Computed values

r²SCAN+U predicts that yttrium copper tungsten oxide (Y4Cu3WO12) (space group #18) has a heat of formation of -2.69 eV per atom.
r²SCAN, from the Fermi surface predicts that VRu2Os3 (space group P-62m) has an average plasma frequency of 5.37 eV.
r²SCAN0 gives β-FeSi2 a lattice parameter a of 9.853 Å, a lattice parameter b of 7.705 Å and a cell parameter along the c axis of 7.783 Å. As measured, it has a = 9.863, b = 7.791, c = 7.833 Å (diffraction, on the paper's own axes).
r²SCAN+U predicts that potassium rhodium plutonium oxide (K2RhPu3O12) (space group #1) has a volume of 17.4 Å³/atom.
DFT (PBEsol) gives Zr5NbC2N4 (space group #187) (remark: without LO-TO splitting) an ω_max(Γ) of 687 1/cm.
r²SCAN+rVV10 gives barium copper americium selenide (BaCuAmSe3) (space group #63) a heat of formation of -1.68 eV per atom.
DFT (PBEsol) predicts that nickel copper zinc silicide (Ni2CuZn2Si) (space group #123) has a G of 46 GPa and an elastic modulus (E) of 127 GPa.
r²SCAN+U predicts that Mn5V(PO4)6 (space group #1) has an E_above_hull of 41 meV/atom and a mass density of 3.42 g/cc.
r²SCAN+rVV10 predicts that a-Al-Ti-Zr-Bi-O (cation ratio Al:Ti:Zr:Bi = 52:26:13:9) (remark: a learned potential made the glass; this method failed its lab check; its conductivities tend to be low) has a kAF (T = 600 K) of 1.34 W m-1 K-1.
r2SCAN meta-GGA gives hafnium nickel phosphide (HfNiP2) (space group #129) a Re εr at 633 nm wavelength of -1.6 and an imaginary dielectric function ε2(633 nm) of 19.
r2SCAN meta-GGA gives LaMg2NbN4 (space group Pmn21) (at 300 K) a lattice thermal conductivity of 8.7 W m-1 K-1, a lattice contribution to thermal conductivity in the isotopically pure limit of 8.8 W m-1 K-1, a phonon thermal conductivity κph in grains of size 100 nm of 4.4 W m-1 K-1, a lattice thermal diffusivity of 4.1 mm²/s, a heat capacity at constant volume (Cv) of 2.09 MJ/(m³ K) and a heat-capacity-weighted anharmonic linewidth-to-frequency ratio in percent of 1.2.
HSE06 + spin-orbit coupling predicts that electrons in the conduction band of Ba-Mg-Bi compound Ba2MgBi2 (space group #36) has a Seebeck coefficient at 300 K and a carrier concentration of 1e+18 cm⁻³ of -240 uV/K, a Seebeck coefficient at 300 K and a carrier concentration of 1e+19 cm⁻³ of -133 uV/K and a Seebeck coefficient at 300 K and a carrier concentration of 1e+20 cm⁻³ of -59 uV/K.